Simulation summary

Formula & Symmetry & Case & Functional & Remark & Result & expt. \\
\hline
C8H20BiCuI5N & P-1 & - & r2SCAN+rVV10 & - & minimum hydrogen–carbon bond distance d$_{min}$ 1.09 Å; minimum nitrogen–carbon bond distance d$_{min}$ 1.52 Å; minimum copper–iodine bond distance d$_{min}$ 2.61 Å; minimum bismuth–iodine bond distance d$_{min}$ 2.90 Å; minimum hydrogen–iodine bond distance d$_{min}$ 2.98 Å & - \\
MnZn$_3$PrN$_4$ & I4/m & - & r2SCAN & 4f moments left out & magnetization M 0.44 μB/atom & - \\
AuPdMg$_3$ & Cmcm & - & r2SCAN & - & DOS at the Fermi level 0.28 per eV per atom & - \\
C$_8$H$_7$O$_2$RbTe & P2$_1$/c & - & r2SCAN+rVV10 & - & elastic stiffness constant C$_{46}$ 1.6 GPa & - \\
SnRh$_2$LaSb & P4/nmm & - & r2SCAN & - & logarithmic derivative of the magnetic moment with respect to volume 6.25; bulk modulus B 120 GPa & - \\
Sc5Ni & C2/m & - & r2SCAN & - & saturation magnetic polarisation J$_s$ 0.088 T; spin polarization at E$_F$ 30 % & - \\
TaIr2Cu & I4/mmm & -0.8% biaxial strain in the (001) plane & r2SCAN+SOC & - & volume per atom 14.4 Å3/atom & - \\
Ba$_2$OI$_2$ & Ibam & 600 K & r2SCAN+rVV10 & - & median group velocity of heat-carrying phonons along the direction of lowest thermal conductivity 1.1 km/s; median relaxation time of heat-carrying phonons along the lowest-κ direction 3.4 ps & - \\
Ga$_2$PtPdSr & P4/nmm & - & r2SCAN & - & Ga 4p electron count per atom (filled states) 2.2; band center ε_4p − E$_F$ of occupied Ga states -3.03 eV & - \\
layered NbLiO$_2$ & - & - & vdW-DF3-opt2 & - & volume per atom 9.5 Å3/atom & volume 9.66 Å³/atom (diffraction) \\
RhMgF$_6$ & P$\bar{3}$ & - & mBEEF & doubtful: it includes the strain energy of another functional's geometry & formation energy from the elements -2.35 eV/atom & - \\
ZnCu$_2$Mg$_2$ & C2/c & - & r2SCAN & - & elastic stiffness constant C$_{44}$ 29.3 GPa; elastic stiffness constant C$_{55}$ 51.7 GPa; elastic stiffness constant C$_{66}$ 35.6 GPa; elastic stiffness constant C$_{15}$ -13.3 GPa; elastic stiffness constant C$_{25}$ -0.1 GPa; elastic stiffness constant C$_{35}$ -11.1 GPa & - \\
Zn$_5$Sr$_4$Ba & P4/mmm & - & r2SCAN & - & minimum strontium–zinc bond distance d$_{min}$ 3.35 Å; minimum barium–zinc bond distance d$_{min}$ 3.51 Å & - \\
La2CoNiSi4 & Amm2 & - & r2SCAN & - & computed band gap 0.00 eV & - \\
ZnPdTm & P$\bar{6}$2m & - & r2SCAN & - & L* (CIELAB colour) 79; redness (a*) 8; CIELAB b* 7; chroma C* 10 & - \\
TaZrFeO$_6$ & P4$_2$nm & - & r2SCAN+U & - & n-type DOS effective mass 9.6 mₑ; effective density of states in the conduction band at 300 K 7.5e+20 cm⁻³; gap to the next-higher conduction band in the same spin channel 0.00 eV; hole effective mass 2.1 mₑ; m*$_{DOS}$,h 2.1 mₑ; effective density of states in the valence band at 300 K 7.4e+19 cm⁻³ & - \\
trirutile VTa$_2$O$_6$ & - & - & r2SCAN+U & - & elastic compliance sum S$_{11}$ + S$_{12}$ at 0 K 2.84 1/TPa; S$_{13}$ at 0 K -1.03 1/TPa; S$_{33}$ at 0 K 3.36 1/TPa & - \\
NiCo$_3$ & Pmmn & - & r2SCAN & - & Co 3d electron count per atom (filled states) 7.8; band center ε_3d − E$_F$ of occupied Co states -2.77 eV; Ni 3d electron count per atom (filled states) 8.8; band center ε_3d − E$_F$ of occupied Ni states -2.31 eV & - \\
L12 Ni$_3$Si(111) deposited on hexagonal MoSe$_2$(0001) & - & - & r2SCAN+rVV10 & - & minimum interfacial distance 2.40 Å; interfacial dipole shift 0.49 eV & - \\
Li$_3$AlB$_2$O$_6$ & P$\bar{1}$ & - & r2SCAN & - & high-frequency relative permittivity 2.53; ε$_{ion}$ 3.44; refraction index 1.59; refractive index anisotropy (Δn) 0.058; sub-gap reflectivity R 0.052; high-frequency polarizability α$_∞$ 9.20 Å³ per formula unit & - \\
ZrH2I2Br2 & C2/m & - & r2SCAN+rVV10 & - & EFG V$_{zz}$ (Zr) -16.3 ×10²¹ V/m²; Zr quadrupolar asymmetry parameter η$_Q$ 0.09; magnitude of the Zr quadrupole coupling constant 69.2 MHz; highest Zr NQR frequency 20.7 MHz; EFG V$_{zz}$ (H) 3.19 ×10²¹ V/m²; H quadrupolar asymmetry parameter η$_Q$ 0.01 & - \\
Nd2BeO3 & Immm & - & PBEsol & 4f moments left out & magnetization M 0.00 μB/atom & - \\
LaPdSi & I41md & - & r2SCAN & - & computed band gap 0.00 eV & - \\
Ru$_4$YCa & F$\bar{4}$3m & - & r2SCAN & - & logarithmic derivative of the magnetic moment with respect to volume 3.72 & - \\
Mg2NiCu5 & P4/mmm & - & r2SCAN & - & computed band gap 0.00 eV & - \\
InCa$_2$SbP & P2$_1$/m & - & r2SCAN+rVV10 & - & absorptive part of the interband relative permittivity at 3 eV 10; absorptive part of the interband relative permittivity at 5 eV 8.1 & - \\
Ni4Pd15Pt & P4/mmm & - & r2SCAN & - & energy above the hull (EAH) 38 meV/atom; cohesion energy 4.28 eV/atom; density 11.76 g cm⁻³; formation enthalpy with spin-orbit coupling 0.010 eV/atom & - \\
SnGaPt$_6$ & P4/mmm & - & r2SCAN & - & average Bader charge of Pt -0.37 e; average Bader charge of Ga 1.00 e; average Bader charge of Sn 1.24 e & - \\
C12H10Cl2N2 & P-1 & - & r2SCAN+rVV10 & - & volume per atom 9.9 Å3/atom & - \\
NZP-type RbTi$_2$P$_3$O$_{12}$ & - & - & BEEF-vdW & - & orientation-averaged shear modulus G 57.0 GPa; isotropic modulus of elasticity E 146 GPa; ν$_{iso}$ 0.283; stiffness matrix element C11 161 GPa; stiffness matrix element C12 64.2 GPa; stiffness matrix element C13 93.0 GPa & - \\
ZrAg$_3$Y$_3$Te$_8$ & R$\bar{3}$m & - & rMS-RPBEl & - & volume per atom 30.8 Å3/atom & - \\
Sn$_2$Au$_2$PdSb$_2$ & C2/m & - & r2SCAN & - & absorptive part of the interband relative permittivity at 0.5 eV 70; absorptive part of the interband relative permittivity at 0.75 eV 55; absorptive part of the interband relative permittivity at 1 eV 51; absorptive part of the interband relative permittivity at 1.25 eV 39; absorptive part of the interband relative permittivity at 1.5 eV 33; absorptive part of the interband relative permittivity at 2 eV 25 & - \\